Compound  Symmetry  Case  measured  Method  Volume [Å³/atom]
B19 WIr  Pmma  +1.6% biaxial strain in the (001) plane  unstrained WIr (Pmma): volume = 14.78 Å³/atom (diffraction)  DFT (LDA)  15
Ba<sub>3</sub>ZnRu<sub>2</sub>O<sub>9</sub>  P-3m1  -  -  DFT-r2SCAN  13
ScCo<sub>2</sub>Sn  P4/mmm  -  ScCo2Sn (Fm-3m): volume = 14.81 Å³/atom (diffraction)  MACE-MPA-0 (machine-learned potential)  15
IrPt<sub>4</sub>  I4/m  -  -  DFT (LDA)  15
VSeBr  P2<sub>1</sub>/m  external pressure of 6 GPa  -  r²SCAN+D3(BJ)  20
Tl<sub>2</sub>Hg<sub>2</sub>ZnS<sub>4</sub>  Ibam  -  -  r²SCAN+rVV10  25
trirutile Ta<sub>2</sub>VO<sub>6</sub>  -  -  volume = 11.05 Å³/atom (diffraction)  DFT-r2SCAN  12
WRh2Cu  I4/mmm  -  -  HISS  13
MgCl<sub>2</sub>·12H<sub>2</sub>O  P2<sub>1</sub>/c  -  volume = 10.68 Å³/atom (150 K, diffraction)  r²SCAN+rVV10  10
Au<sub>3</sub>AsS<sub>3</sub>  R3c  -  -  r²SCAN+rVV10  21
Rb<sub>2</sub>MnNp<sub>3</sub>S<sub>8</sub>  R3m  -  -  r²SCAN+rVV10  31
platinum ditelluride  P-3m1  under uniaxial strain of -0.5% in the [11-20] direction  unstrained PtTe2 (P-3m1): volume = 24.43 Å³/atom (diffraction)  DFT (LDA)  24